Computed values

r2SCAN gives TiVN₂ [P4/mmm] an equilibrium volume at 300 K of 9.37 Å3/atom, a density ρ at T = 300 K of 5.62 g/cm³, a bulk modulus K0 in the static approximation of 281 GPa, an inverse compressibility at 0 K of 274 GPa, an inverse compressibility at 300 K of 271 GPa and an isobaric heat capacity at 300 K of 76.0 J/(mol K).
r2SCAN+rVV10 gives 1T-PtSe2 [P-3m1] an equilibrium volume at 300 K of 21.36 Å3/atom, a density ρ at T = 300 K of 9.15 g/cm³, an isobaric heat capacity at 300 K of 71.1 J/(mol K) and a specific heat capacity at 300 K of 0.202 kJ/(kg K). Experimentally, it has a volume of 20.18 Å³/atom (diffraction) and a density of 9.53 g/cm³.
r2SCAN gives rock-salt MgSe [Fm-3m] an equilibrium volume at 300 K of 20.85 Å3/atom, a density ρ at T = 300 K of 4.11 g/cm³, a bulk modulus K0 in the static approximation of 66 GPa, an inverse compressibility at 0 K of 65 GPa, an inverse compressibility at 300 K of 62 GPa and an isobaric heat capacity at 300 K of 48.4 J/(mol K). As measured, it has a density of 4.21 g/cm³ (rock salt), a bulk modulus of 62.8 GPa (powder, energy-dispersive X-ray diffraction under pressure) and a heat capacity of 47.98 J/(mol K) (rock salt, 298 K).
r2SCAN+rVV10 gives In₇GaP₈ [F-43m] an equilibrium volume at 300 K of 24.93 Å3/atom, a density ρ at T = 300 K of 4.67 g/cm³, a bulk modulus K0 in the static approximation of 72 GPa, an inverse compressibility at 0 K of 71 GPa, an inverse compressibility at 300 K of 71 GPa and an isobaric heat capacity at 300 K of 360 J/(mol K).
r2SCAN gives B3 beryllium sulfide (BeS) an equilibrium volume at 300 K of 14.62 Å3/atom, a density ρ at T = 300 K of 2.33 g/cm³, a bulk modulus K0 in the static approximation of 98 GPa, an inverse compressibility at 0 K of 94 GPa, an inverse compressibility at 300 K of 94 GPa and an isobaric heat capacity at 300 K of 36.6 J/(mol K). In experiments on it, the density is 2.36 g/cm³ (cubic, 298 K), the bulk modulus is 105 GPa and the heat capacity is 34 J/(mol K) (298 K).
r2SCAN+rVV10 predicts that BeGeSb₂ [I-42d] has an equilibrium volume at 300 K of 25.30 Å3/atom, a density ρ at T = 300 K of 5.33 g/cm³, a bulk modulus K0 in the static approximation of 60 GPa, an inverse compressibility at 0 K of 59 GPa, an inverse compressibility at 300 K of 58 GPa and an isobaric heat capacity at 300 K of 88.4 J/(mol K).
r2SCAN gives Sr₁₀(PO₄)₆S [P-3] an equilibrium volume at 300 K of 14.93 Å3/atom, a density ρ at T = 300 K of 4.01 g/cm³, a bulk modulus K0 in the static approximation of 78 GPa, an inverse compressibility at 0 K of 75 GPa, an inverse compressibility at 300 K of 73 GPa and an isobaric heat capacity at 300 K of 746 J/(mol K). As measured, it has a volume of 14.65 Å³/atom (diffraction).
r2SCAN gives C40 TaSi2 [P6422] an equilibrium volume at 300 K of 14.53 Å3/atom, a density ρ at T = 300 K of 9.03 g/cm³, a bulk modulus K0 in the static approximation of 194 GPa, an inverse compressibility at 0 K of 191 GPa, an inverse compressibility at 300 K of 188 GPa and an isobaric heat capacity at 300 K of 66.6 J/(mol K). When TaSi2 (P6422) is measured, the volume is 14.47 Å³/atom (diffraction), the density is 9.14 g/cm³ (given as specific gravity), the bulk modulus is 192.5 GPa (295 K, resonant ultrasound spectroscopy) and the heat capacity is 70.95 J/(mol K) (300 K, sample contains 1.30 wt% C).
r2SCAN gives CaMgGeO₄ olivine an equilibrium volume at 300 K of 12.96 Å3/atom, a density ρ at T = 300 K of 3.68 g/cm³, a bulk modulus K0 in the static approximation of 104 GPa, an inverse compressibility at 0 K of 100 GPa, an inverse compressibility at 300 K of 98 GPa and an isobaric heat capacity at 300 K of 133.0 J/(mol K).
r2SCAN gives Lu6IrO12 [R-3] an equilibrium volume at 300 K of 12.86 Å3/atom, a density ρ at T = 300 K of 9.75 g/cm³, a bulk modulus K0 in the static approximation of 165 GPa, an inverse compressibility at 0 K of 161 GPa, an inverse compressibility at 300 K of 158 GPa and an isobaric heat capacity at 300 K of 380 J/(mol K).
r2SCAN gives Hf6Al6N [Fd-3m] an equilibrium volume at 300 K of 17.28 Å3/atom, a density ρ at T = 300 K of 9.22 g/cm³, a bulk modulus K0 in the static approximation of 136 GPa, an inverse compressibility at 0 K of 134 GPa, an inverse compressibility at 300 K of 132 GPa and an isobaric heat capacity at 300 K of 298 J/(mol K).
r2SCAN gives Zr₃AlC₂ MAX phase [P6₃/mmc] an equilibrium volume at 300 K of 16.15 Å3/atom, a density ρ at T = 300 K of 5.57 g/cm³, a bulk modulus K0 in the static approximation of 149 GPa, an inverse compressibility at 0 K of 147 GPa, an inverse compressibility at 300 K of 145 GPa and an isobaric heat capacity at 300 K of 123.6 J/(mol K). In experiments on it, the density is 5.77 g/cm³ (theoretical density from lattice parameters).